Compound & Symmetry & Case & measured & Method & Remark & Result \\
\hline
Ir2AgZn3 & Cmmm & - & - & PBEsol & - & elastic Debye temperature θ_D 318.9 K \\
Na2LiAlAs2 & Cmce & - & - & r²SCAN & - & mean Bader basin volume V_Bader of Na 10.3 Å³; mean Bader basin volume V_Bader of Li 3.5 Å³; mean Bader basin volume V_Bader of Al 7.8 Å³; mean Bader basin volume V_Bader of As 45.4 Å³ \\
2H-CuO2Sc & - & +1.5% strain along [0001], no Poisson relaxation & - & r²SCAN & doubtful & directionally averaged hole effective mass (harmonic mean) 1.919 mₑ \\
La2O4SeSi & Pbcm, #57 & - & density = 5.813 g/cm³ (orthorhombic, single crystal, 111 K, calculated from X-ray cell) & r²SCAN & - & convex hull distance ΔE_hull 0.0 meV/atom; cohesive energy 6.64 eV atom⁻¹; mass density 5.74 g/cm³ \\
SSeW & P-6m2, #187 & F dopant on a S site & - & HSE06 & - & (+1/0) defect level above the top of the valence band 0.29 eV; (+1/0) defect level below the bottom of the conduction band 0.88 eV \\
C6H4IN3 & Fdd2, #43 & - & - & r²SCAN+D3(BJ) & - & static k value 5 \\
Ag5In4Ni & C2/m, #12 & +2.4% equibiaxial strain in (001) & - & r²SCAN & - & cell parameter a 18.39 Å; b-axis length 4.250 Å; unit-cell parameter c 5.462 Å; mass density 8.354 g/cm³; nearest-neighbor distance averaged over all atoms 2.687 Å; minimum first-shell distance around Ni 2.602 Å \\
Ga2K2Se3 & C2/m, #12 & - & - & r²SCAN+rVV10 shifted to the HSE06 gap & - & refractive index at 589 nm for light polarized along a 2.52; refractive index at 589 nm for light polarized along b 2.53; n(589 nm, E ⊥ ab) 2.65 \\
Al2O12Se4Zn & Pc, #7 & - & - & r²SCAN shifted to the HSE06 gap & - & refractive index at 589 nm for light polarized along b 1.84; 589 nm refractive index for polarization 24° off the c-axis 1.85; 589 nm refractive index along an indicatrix axis inclined at 23° to a 1.88 \\
Cu2HgO4 & I4_1/a, #88 & C dopant on an O site & - & r²SCAN with HSE06 band edges & further charges may be stable & number of unpaired electrons (q = +2) 0.00; number of unpaired electrons (q = +1) 1 \\
Mg8Mn2Ni3O13(10-4) surface & Cm, #8 & - & - & r²SCAN+U & - & surface formation energy 1.0 J/m2 \\
β-Bi2O11Ti4(110) surface & - & - & - & r²SCAN & - & surface ionization energy 6.4 eV \\
double perovskite Ca3O6Te & - & - & - & a hybrid's calculation of manganese's light (HSE06 ΔSCF on r²SCAN+U's structure, scaled to measurement) & - & Mn²⁺ emission energy 2.14 eV \\
Ga2GeO4 & Ama2, #40 & - & - & r²SCAN & - & strongest IR peak position 490 cm^-1; band strength A of the most intense IR absorption 1083 km/mol; total integrated IR intensity 4481 km/mol; highest LO frequency of the IR-active modes 916 cm^-1 \\
beta-NNbO & - & H interstitial defect & - & r²SCAN with HSE06 band edges & - & (+1/0) defect level below the bottom of the conduction band 0.02 eV; (0/−1) defect level above the top of the valence band 2.75 eV; (0/−1) defect level below the bottom of the conduction band 0.01 eV \\
Au6Mg2Zn & P4_2/mnm, #136 & - & - & r²SCAN & - & mean imaginary dielectric constant ε₂ due to interband transitions at wavelengths of 800 to 2500 nm 66 \\
Ag2Pt3S4 & P2_1/c, #14 & - & - & r²SCAN+rVV10 & - & mean atomic volume 18 Å3/atom \\
C22H17As & P2_1, #4 & - & - & HSE06 & - & theoretical direct band gap 2.64 eV; theoretical E_g^SOC 2.59 eV \\
Fe2Se4V(20-1) surface & C2/m, #12 & outermost layer Se, subsurface Se and Fe & - & r²SCAN & - & surface formation energy 0.1 J/m2 \\
C15H14N2O3 & C2/c, #15 & - & - & r²SCAN+rVV10 & - & formation energy -0.2 eV atom⁻¹ \\
AcCsMo2O7 & P4/mmm, #123 & - & - & r²SCAN+U shifted to the HSE06 gap & - & theoretical offset of the absorption onset above the band gap 0.53 eV; photon energy at which the direct absorption coefficient reaches 10 μm⁻¹ 3.21 eV; α_direct at λ = 589 nm 0.56 per μm; ideal solar conversion efficiency of a 0.5 micron thick PV cell without phonon-assisted absorption 11.5 % \\
B3MgV & Cmcm, #63 & - & - & r²SCAN & - & mean Bader basin volume V_Bader of Mg 5.5 Å³; mean Bader basin volume V_Bader of V 8.4 Å³; mean Bader basin volume V_Bader of B 11.0 Å³ \\
Li3V(PO4)2 & P-1 & - & - & r²SCAN+U shifted to the HSE06 gap & - & 589 nm refractive index for polarization 25° off the c-axis 1.69; principal refractive index at 589 nm (56° from b) 1.73; 589 nm refractive index along an indicatrix axis inclined at 29° to a 1.78 \\
O4VY & P4/nbm, #125 & - & - & r²SCAN & - & principal EFG component V_zz at the Y site 5.77 ×10²¹ V/m²; asymmetry parameter of the electric field gradient at Y 0.00; principal EFG component V_zz at the V site -7.77 ×10²¹ V/m²; asymmetry parameter of the electric field gradient at V 0.00; V quadrupolar coupling constant C_Q (absolute value) 9.76 MHz; highest NQR transition frequency for V 2.09 MHz \\